Computed values

Sn5Ge2Si5 [Pm, #6], Al dopant on a Si site (site 4 of 5), 20% Al / HSE / D(E) averaged from about 0.4 eV below to about 0.4 eV above E_F: 0.135 states/eV per atom
Tl2Zn4NbTa [P4/mmm, #123] / WC / D(E) averaged from about 0.4 eV below to about 0.4 eV above E_F: 0.316 states/eV per atom
Cu3NiPt2Pd2 [P4mm, #99], 1 + 1 superlattice / r²SCAN / D(E) averaged from about 0.4 eV below to about 0.4 eV above E_F: 0.740 states/eV per atom / spin polarization near E_F: -29.74 % / highest spin moment of any atom: 1.106 Bohr magnetons / M_orb for the most magnetic atomic species: 0.073 Bohr magnetons
AlMn2B2 MAB phase [Cmmm, #65] / HSE / D(E) averaged from about 0.4 eV below to about 0.4 eV above E_F: 0.123 states/eV per atom / spin polarization near E_F: 72.41 % / highest spin moment of any atom: 0.626 Bohr magnetons [experimental value: ordered moment 0.71 μB (for Mn, 1.6 K, neutron powder diffraction)]